DFT results

When CaAg2Tl [Pmma] is calculated with PET-MAD, harmonic, at constant volume, on a structure that the potential relaxed and DFT didn't, the harmonic heat capacity at 298 K by a learned potential is 97.6 J/(mol K).
We ran r²SCAN, harmonic, at constant volume on BaCu2As2 [I4/mmm] and found that its harmonic heat capacity at 298 K by r2SCAN is 120.5 J/(mol K).
Experimentally, Cu (Fm-3m) has a linear thermal expansion coefficient of 16.8 10⁻⁶/K (OFHC copper), a Grüneisen parameter of 2.016 (derived from tabulated expansion, bulk modulus, density and specific heat), a heat capacity of 24.5 J/(mol K) (fcc, 293 K) and a standard entropy of 33.15 J/(mol K) (native copper, 298 K). When fcc copper (Cu) is calculated with PBEsol, the mean linear thermal expansion coefficient at 300 K is 14.22 10⁻⁶/K, the mean Grüneisen parameter at 300 K is 2.033, the heat capacity at constant pressure at 300 K is 24.25 J/(mol K) and the entropy at 298.15 K is 31.33 J/(mol K).
When UMgRa₂O₆ [Fm3̄m, no. 225] is calculated with r²SCAN, harmonic, the ratio of the lowest phonon gap's upper edge to its lower (1 if there is no gap) by r2SCAN is 1.04, the zero-point energy by r2SCAN is 50.1 meV per atom, the vibrational entropy at 298 K by r2SCAN is 262 J/(mol K) and the frequency of the octahedra's tilt (negative if imaginary) by r2SCAN is 121 cm⁻¹.
When anti-K2NiF4-type K₄OBr₂ is calculated with r²SCAN, quasi-harmonic to first order, at constant pressure, with the electrons' part, if any, the heat capacity at constant pressure at 300 K by r2SCAN is 177.1 J/(mol K).
As measured, BAs (F-43m) at ambient pressure has a Grüneisen parameter of 0.84 (300 K, from measured expansion) and a standard entropy of 31.5 J/(mol K) (298 K). As measured, BAs (zinc blende, F-43m) at ambient pressure has a linear thermal expansion coefficient of 3.85 10⁻⁶/K (298 K, temperature-dependent X-ray diffraction). As measured, BAs (zincblende, F-43m) at ambient pressure has a heat capacity of 31.4 J/(mol K) (300 K). When cubic boron arsenide (BAs) (pressurized to 9 GPa) is calculated with PBE, the mean linear thermal expansion coefficient at 300 K is 3.089 10⁻⁶/K, the mean Grüneisen parameter at 300 K is 0.741, the heat capacity at constant pressure at 300 K is 33.36 J/(mol K) and the entropy at 298.15 K is 30.44 J/(mol K).
We ran PBEsol, quasi-harmonic to first order, at constant pressure on delta′-Al₃Li [Pm3̄m, no. 221] and found that its heat capacity at constant pressure at 300 K by PBEsol is 92.4 J/(mol K).
We ran PBEsol on MgCa₂C₃N₆ [C2/m, no. 12] and found that its mean electronic relative permittivity is 3.449, its mean linear thermal expansion coefficient at 300 K is 10.13 10⁻⁶/K, its mean Grüneisen parameter at 300 K is 1.081, its heat capacity at constant pressure at 300 K is 204.0 J/(mol K), its entropy at 298.15 K is 199.8 J/(mol K) and its long-wavelength refractive index (mean over directions) is 1.857.
When HfO2 (monoclinic, P21/c) is measured, the linear thermal expansion coefficient is 6.45 10⁻⁶/K (298 to 1973 K) and the standard entropy is 59.4 J/(mol K) (298 K). When HfO2 (phase not stated) is measured, the heat capacity is 59.9 J/(mol K) (296.34 K). We ran PBEsol on rutile HfO2 [P42/mnm] and found that its mean linear thermal expansion coefficient at 300 K is 2.447 10⁻⁶/K, its mean Grüneisen parameter at 300 K is 0.640, its heat capacity at constant pressure at 300 K is 57.81 J/(mol K) and its entropy at 298.15 K is 60.90 J/(mol K).
When GaInN₂ [R3m, no. 160] is calculated with PBEsol, the lowest optical phonon at the zone centre (negative if imaginary) is 102.9 cm⁻¹, the mean linear thermal expansion coefficient at 300 K is 4.452 10⁻⁶/K, the thermal expansion coefficient across the c axis at 300 K is 5.104 10⁻⁶/K, the thermal expansion coefficient along the c axis at 300 K is 3.149 10⁻⁶/K, the mean Grüneisen parameter at 300 K is 0.877 and the heat capacity at constant pressure at 300 K is 75.72 J/(mol K).
When BaK₂Te₂ [P3̄m1, no. 164] is calculated with a learned potential, quasi-harmonic to first order, at constant pressure, on a structure that the potential relaxed and DFT didn't, the heat capacity at constant pressure at 300 K by a learned potential is 125.0 J/(mol K).
We ran PBEsol on MoPt2-type Pt₂V [Immm, no. 71] and found that its lowest optical phonon at the zone centre (negative if imaginary) is 109.7 cm⁻¹, its mean linear thermal expansion coefficient at 300 K is 7.882 10⁻⁶/K, its mean Grüneisen parameter at 300 K is 2.341, its heat capacity at constant pressure at 300 K is 73.56 J/(mol K) and its entropy at 298.15 K is 103.23 J/(mol K).
We ran PBEsol, harmonic on BaMg4GeSb2 [P4/mmm] (element: Ba) and found that its ratio of the lowest phonon gap's upper edge to its lower (1 if there is no gap) by PBEsol is 1.06, its zero-point energy by PBEsol is 28.9 meV per atom, its vibrational entropy at 298 K by PBEsol is 295.2 J/(mol K), its mean frequency of Ba's vibrations by PBEsol is 56 cm⁻¹, its mean force constant of Ba by PBEsol is 28 N/m and its root-mean-square displacement of Ba along one axis at 0 K by PBEsol is 0.0489 Å.
When Sr3BAsO3 [P63/mmc] is calculated with a learned potential, quasi-harmonic to first order, at constant pressure, on a structure that the potential relaxed and DFT didn't, the heat capacity at constant pressure at 300 K by a learned potential is 158.4 J/(mol K).
When GaAl₃Sb₄ [P4̄3m, no. 215] is calculated with PET-OMAD-S (machine-learned potential), the mean linear thermal expansion coefficient at 300 K is 4.161 10⁻⁶/K, the mean Grüneisen parameter at 300 K is 0.467, the heat capacity at constant pressure at 300 K is 184.40 J/(mol K) and the entropy at 298.15 K is 273.68 J/(mol K).
We ran a learned potential, harmonic, at constant volume, on a structure that the potential relaxed and DFT didn't on Ta3Ir3Sb4 [I-43d] (element: Sb) and found that its harmonic heat capacity at 298 K by a learned potential is 239 J/(mol K).
We ran PET-OMAD, quasi-harmonic to first order, at constant pressure (on a structure that the potential relaxed and DFT didn't) on 2H-NbLiS₂ and found that its heat capacity at constant pressure at 300 K by a learned potential is 87.6 J/(mol K).
When YbAg2Si2 [I4/mmm] is calculated with PBEsol, quasi-harmonic to first order, at constant pressure, with the electrons' part, if any, the heat capacity at constant pressure at 300 K by PBEsol is 121.0 J/(mol K).
When ZnTbAsO [P4/nmm, no. 129] is calculated with PBEsol, harmonic, the ratio of the lowest phonon gap's upper edge to its lower by PBEsol (1 if there is no gap) is 1.37, the zero-point energy by PBEsol is 38.8 meV per atom, the vibrational entropy at 298 K by PBEsol is 126.8 J/(mol K) and the harmonic heat capacity at 298 K by PBEsol is 89.6 J/(mol K).
When AuBeRbS₂ [Cccm, no. 66] is calculated with r²SCAN, harmonic, at constant volume, the harmonic heat capacity at 298 K by r2SCAN is 109.5 J/(mol K).
In the lab, CuGaSe2 (I-42d) shows a linear thermal expansion coefficient of 13 10⁻⁶/K (chalcopyrite, along a). When chalcopyrite CuGaSe2 [I-42d] is calculated with PBEsol, the mean linear thermal expansion coefficient at 300 K is 7.745 10⁻⁶/K, the mean Grüneisen parameter at 300 K is 0.901, the heat capacity at constant pressure at 300 K is 95.00 J/(mol K) and the entropy at 298.15 K is 144.84 J/(mol K).
Experiment gives In3Y (Pm-3m) a linear thermal expansion coefficient of 18.2 10⁻⁶/K (293 K, X-ray diffraction). We ran PET-OMAD-S (machine-learned potential) on L12 In₃Y and found that its lowest optical phonon at the zone centre (negative if imaginary) is 93.84 cm⁻¹, its mean linear thermal expansion coefficient at 300 K is 20.47 10⁻⁶/K, its mean Grüneisen parameter at 300 K is 2.156, its heat capacity at constant pressure at 300 K is 101.48 J/(mol K) and its entropy at 298.15 K is 177.68 J/(mol K).
When Tb2Pd2In [P4/mbm] is calculated with a learned potential, quasi-harmonic to first order, at constant pressure, on a structure that the potential relaxed and DFT didn't, the heat capacity at constant pressure at 300 K by a learned potential is 124.5 J/(mol K).
When NaLi2Y3S6 [C2/m] is calculated with PET-OMAD-S (machine-learned potential), the mean linear thermal expansion coefficient at 300 K is 29.21 10⁻⁶/K, the mean Grüneisen parameter at 300 K is 2.052, the heat capacity at constant pressure at 300 K is 292.6 J/(mol K) and the entropy at 298.15 K is 360.6 J/(mol K).
We ran PBEsol, quasi-harmonic to first order, at constant pressure, with the electrons' part, if any on MoP2 [Cmc21] and found that its heat capacity at constant pressure at 300 K by PBEsol is 63.0 J/(mol K).
We ran PBEsol, harmonic on CaAl2ThO6 [Pmn21] and found that its ratio of the lowest phonon gap's upper edge to its lower (1 if there is no gap) by PBEsol is 1.33, its zero-point energy by PBEsol is 71.2 meV per atom and its vibrational entropy at 298 K by PBEsol is 171 J/(mol K).
When Al4C3 (R-3m) at ambient pressure is measured, the heat capacity is 116.8 J/(mol K) (powder, 298.15 K, adiabatic calorimetry). We ran PET-OMAD-S (machine-learned potential) on rhombohedral aluminum carbide (Al4C3) [R3̄m, no. 166] (pressurized to 10 GPa) and found that its lowest optical phonon at the zone centre (negative if imaginary) is 155.6 cm⁻¹, its mean linear thermal expansion coefficient at 300 K is 4.446 10⁻⁶/K, its thermal expansion coefficient across the c axis at 300 K is 4.246 10⁻⁶/K, its thermal expansion coefficient along the c axis at 300 K is 4.845 10⁻⁶/K, its mean Grüneisen parameter at 300 K is 1.082 and its heat capacity at constant pressure at 300 K is 112.70 J/(mol K).
In experiments on GaP (F-43m), the linear thermal expansion coefficient is 5.3 10⁻⁶/K (cubic), the Grüneisen parameter is 0.76 (high-temperature value, thermal expansion), the heat capacity is 43.8 J/(mol K) (cubic) and the standard entropy is 50.5 J/(mol K) (298.15 K, adiabatic calorimetry). We ran PET-OMAD-S (machine-learned potential) on zinc-blende GaP [F-43m] and found that its mean linear thermal expansion coefficient at 300 K is 4.869 10⁻⁶/K, its mean Grüneisen parameter at 300 K is 0.633, its heat capacity at constant pressure at 300 K is 44.02 J/(mol K) and its entropy at 298.15 K is 54.12 J/(mol K).
We ran PBEsol, harmonic on Ti3Mo2Zn [P-3m1] and found that its ratio of the lowest phonon gap's upper edge to its lower (1 if there is no gap) by PBEsol is 1, its zero-point energy by PBEsol is 34.4 meV per atom and its vibrational entropy at 298 K by PBEsol is 180.0 J/(mol K).
When Ru₂YP₂ [I4/mmm, no. 139] is calculated with PET-OMAD-S (machine-learned potential), the lowest optical phonon at the zone centre (negative if imaginary) is 127.0 cm⁻¹, the mean linear thermal expansion coefficient at 300 K is 9.455 10⁻⁶/K, the mean Grüneisen parameter at 300 K is 1.930, the heat capacity at constant pressure at 300 K is 112.60 J/(mol K) and the entropy at 298.15 K is 132.80 J/(mol K).
When ZrCo₂Si₂ [Fmmm, no. 69] is calculated with PET-OMAD-S (machine-learned potential), the mean linear thermal expansion coefficient at 300 K is 8.085 10⁻⁶/K, the mean Grüneisen parameter at 300 K is 1.646, the heat capacity at constant pressure at 300 K is 107.35 J/(mol K) and the entropy at 298.15 K is 112.30 J/(mol K).
When GaSrGeH [P3m1, no. 156] is calculated with PBEsol, the entropy at 298.15 K is 114.36 J/(mol K).